Experimental results

Gd2O2Se (hexagonal La2O3 type, P-3m1, Z = 1) by measurement -> unit-cell volume 89.04 Å³, or 17.81 Å³ per atom
Co21In2B6 (Cr23C6 type (tau), Fm-3m, 116 atoms per cell) by measurement -> unit-cell volume 1184 Å³, or 10.21 Å³ per atom
VSi2 (C40, P6222, 9 atoms per cell) by measurement -> unit-cell volume 115.2 Å³, or 12.80 Å³ per atom
Zr2Zn (MoSi2 type, I4/mmm, Z = 2) by measurement -> unit-cell volume 122.6 Å³, or 20.44 Å³ per atom
In6Ga2PtO8 (Fm-3m, 68 atoms per cell, powder, diffraction) by measurement -> unit-cell volume 1004 Å³, or 14.76 Å³ per atom
H5C4N3 (C2/c, 48 atoms per cell, 298 K, diffraction) by measurement -> unit-cell volume 459.9 Å³, or 9.58 Å³ per atom
Gd4CdIr (F-43m, 96 atoms per cell, Guinier powder X-ray diffraction) by measurement -> unit-cell volume 2535 Å³, or 26.41 Å³ per atom
ScS (NaCl type, Fm-3m, Z = 4) by measurement -> unit-cell volume 137.8 Å³, or 17.22 Å³ per atom
NdCrAsO (P4/nmm, 8 atoms per cell, 300 K, diffraction) by measurement -> unit-cell volume 139.9 Å³, or 17.49 Å³ per atom
BaH9IO5 (P-1, Z = 2, diffraction) by measurement -> unit-cell volume 393.2 Å³, or 12.29 Å³ per atom
EuFe2P2 (I4/mmm, 10 atoms per cell, 300 K, powder X-ray diffraction) by measurement -> unit-cell volume 163.8 Å³, or 16.38 Å³ per atom
MnGeN2 (Pna21, Z = 4, 293 K, powder XRD) by measurement -> unit-cell volume 192.4 Å³, or 12.02 Å³ per atom